When Ce2SeF4 (space group #166) is calculated with r2SCAN+U, the elastic stiffness constant C11 is 185 GPa, the elastic stiffness constant C12 is 96.9 GPa, the elastic stiffness constant C13 is 46.2 GPa, the elastic stiffness constant C33 is 170 GPa, the elastic stiffness constant C44 is 36.7 GPa and the elastic stiffness constant C14 is 8.5 GPa.
When Na2CuP4O12 (space group #15) is calculated with r2SCAN+U, the EFG tensor eigenvalue Vzz for Na is 1.77 ×10²¹ V/m², the EFG asymmetry parameter η at the Na site is 0.39, the Na quadrupolar coupling constant CQ (absolute value) is 4.45 MHz, the maximum sodium nuclear quadrupole resonance (NQR) frequency is 2.28 MHz, the EFG tensor eigenvalue Vzz for Cu is -19.2 ×10²¹ V/m² and the EFG asymmetry parameter η at the Cu site is 0.04.
We ran r2SCAN meta-GGA on TlSr2NdCu2O7 (space group #25) and found that its total mag. moment w/o 4f contribution is 0.00 μB per formula unit.
We ran r2SCAN meta-GGA on TiV2Ir (space group #40) and found that its DOS at the Fermi level is 0.73 per eV per atom.
When a Cs monovacancy (VCs) in Cs2LiScCl6 (space group #166) (site 6c at 0 0 0.29) is calculated with r2SCAN+rVV10 with HSE06 band edges (remark: further charges may be stable), the number of singly occupied orbitals in the 0 charge state is 1 and the number of singly occupied orbitals in the -1 charge state is 0.00.
When PrNi2Bi2 (space group P4/nmm) is calculated with r2SCAN+rVV10 (remark: 4f moments left out), the net magnetic moment μ is 0.00 μB/atom.
We ran r2SCAN+rVV10 with HSE06 band edges on a Ti interstitial (Ti_{i}) in Ba2TiS4 (space group #11) and found that its E(+4/+3) - E_VBM is 0.39 eV, its E_CBM - E(+4/+3) is 2.91 eV, its E(+3/+2) - E_VBM is 1.26 eV, its E_CBM - E(+3/+2) is 2.04 eV, its E(+2/+1) - E_VBM is 2.12 eV and its E_CBM - E(+2/+1) is 1.18 eV.
We ran r2SCAN+rVV10 on C12H17PS (space group #1) and found that its hull distance is 76 meV atom⁻¹, its cohesive energy is 4.59 eV/atom and its theoretical density is 1.25 g/cm3.
When SrAgTaS4 (space group #11) is calculated with DFT (PBEsol) (remark: without LO-TO splitting), the top zone-centre optical mode is 438 cm⁻¹.
We ran r2SCAN+rVV10 on Tl2Zn2PuTe4 (space group #12) and found that its closest Zn–Te contact distance is 2.64 Å, its closest Pu–Te contact distance is 3.14 Å and its closest Tl–Te contact distance is 3.48 Å.
When the (100) surface of Hf2Te (space group #12) (Hf2Te termination above Te) is calculated with r2SCAN meta-GGA, the work function is 4.00 eV.
When O on the I site (OI) in NdBi2O4I (space group #123) (in the growth that favours it most) is calculated with r2SCAN with HSE06 band edges, the midgap formation energy is 1.38 eV.
When Si at infinite dilution in ScNiSn (space group #189) is calculated with r2SCAN meta-GGA (remark: it replaces Sn; with a chemical potential of -0.47 eV for the replaced atom), the solution energy referenced to the solute's elemental chemical potential is -0.67 eV.
When La6Ir2O (space group #14) is calculated with r2SCAN meta-GGA, the K0 is 53 GPa.
We ran mBJ on MgCdZnO3 (space group #156) and found that its hole conductivity effective mass (directional harmonic mean) is 1.325 m_0.
When CaLa3Ru (space group #47) is calculated with r2SCAN meta-GGA, the closest La–Ru contact distance is 2.82 Å and the closest Ca–La contact distance is 3.98 Å.
When pyrite-type silica (space group #205) is calculated with revM11, the calculated lowest direct bandgap is 12.94 eV. Measurements on SiO2 (P42/mnm) find an optical gap of 8.75 eV (single crystal, 290 K, optical absorption threshold).
We ran HSE06 hybrid DFT on ordered MgAl1.5In0.5O4 (space group #8) (remark: without LO-TO splitting) and found that its top zone-centre optical mode is 792 cm⁻¹.
When Cu4Ni2Sn3Sb3 (space group #155) (+3% biaxial strain in the (11-20) plane, other dimensions held) is calculated with r2SCAN meta-GGA, the minimum optical phonon frequency ω_min at the Γ point (imaginary modes negative) is 71.98 cm⁻¹.
We ran r2SCAN meta-GGA on Rh4AgZnGa2 (space group #123) and found that its calculated VBM–CBM gap is 0.00 eV.
We ran r2SCAN and HSE06 on CuSbAsO6 (space group C2/c) and found that its high-frequency relative permittivity is 3.96, its ionic part of the relative permittivity is 6.75, its index of refraction is 1.99, its optical anisotropy Δn is 0.149, its R (below Eg) is 0.110 and its electronic polarizability αe is 11.6 Å³ per formula unit.
When P4/nmm BiOBr(001) on P4/nmm SnO(001) is calculated with r2SCAN+rVV10, the interfacial work of separation is 0.322 J m⁻², the smallest cross-interface atomic separation is 3.90 Å and the interface dipole is -0.0874 eV.
When ordered HfVSi0.75Ge0.25 (space group #38) is calculated with DFT (PBEsol) (remark: doubtful: it relaxed to a cell whose proportions differ from the given one's by over 8%), the N(E) within ~0.4 eV of EF is 0.576 states/eV per atom and the ΔE_mix vs. I4/mmm HfVGe and I4/mmm HfVSi is -0.620 meV atom⁻¹.
We ran r2SCAN meta-GGA on LaZn2Ga4 (space group Cmmm) and found that its absorption cross section per unit volume of a small sphere in water from 400 to 700 nm is 10 μm²/μm³ and its absorption cross section per unit volume of a small sphere in water from 700 to 1350 nm is 2.3 μm²/μm³.
When YNi4Zn2 (space group #139) is calculated with r2SCAN meta-GGA, the intensity reflection coefficient at 450 nm is 59 %, the intensity reflection coefficient at 550 nm is 61 %, the intensity reflection coefficient at 633 nm is 62 % and the intensity reflection coefficient at 650 nm is 62 %.
When Ni2O(BO3) (space group Pnma) is calculated with r2SCAN+U, the dE_g/dP is -0.3 meV/GPa, the calculated band-gap deformation potential dE_g/d ln V is 0.05 eV, the calculated volume deformation potential of the minimum direct band gap is -0.19 eV, the d ln M/d ln V is 0.53 and the bulk modulus is 168 GPa.
When Mg2Ti2Ir3 (space group #166) is calculated with r2SCAN meta-GGA, the ωp is 3.72 eV, the √⟨v_F²⟩ is 3.91 ×10⁵ m/s, the ρλ is 15.3 ×10⁻¹⁶ Ω m², the plasma frequency along the direction where it is lowest is 2.82 eV, the highest plasma frequency ωp in any direction is 4.10 eV and the resistivity × MFP along the best axis is 12.9 ×10⁻¹⁶ Ω m².
When Bi2In7Se12 (space group #166) is calculated with r2SCAN+rVV10, the theoretical density is 5.95 g/cm3, the signed distance to the hull of all other phases (positive above) is 64 meV atom⁻¹, the cohesive energy is 3.22 eV/atom and the Fermi-level density of states is 0.09 per eV per atom.
When interstitial H in Sc2Te3 (space group Fddd) (in the growth that favours it most) is calculated with r2SCAN+rVV10 with HSE06 band edges, the E_f(q = +1, EF = E_VBM) is 1.47 eV and the E_f(q = -1, EF = E_VBM) is 2.09 eV.
When conduction electrons in Hg3TeSe2 (space group #9) is calculated with r2SCAN with spin–orbit coupling (remark: The undoped crystal's own electrons and holes change the coefficient by 10 μV/K or more up to 10¹⁸ per cm³ at 300 K, up to 10¹⁹ at 600 K and up to 10¹⁹ at 900 K, and the second set's often at heavier doping and lower temperature too. Those values hang on the gap, and on giving electrons and holes the same relaxation time. r2SCAN can close a real gap. HSE06 gives these bands a gap of 0.01 eV), the S (900 K, doping 1e+18 cm⁻³) is -47 uV/K, the S (900 K, doping 1e+19 cm⁻³) is -67 uV/K and the S (900 K, doping 1e+20 cm⁻³) is -73 uV/K.
We ran r2SCAN meta-GGA on Mg3Rh3In2 (space group Pmmm) and found that its calculated VBM–CBM gap is 0.00 eV.
We ran r2SCAN+DMFT at 600 K with a fixed double counting on Co6AgAl (space group #166) (double counting: fixed, bands: r2scan, kelvin: 600) and found that its magnetic-ion character at the poorer band edge in DMFT, set to 0 if gapless or if a wide band determines the gap is 0.00 % and its DMFT average long-lived local moment per Co atom is 0.94 Bohr magnetons.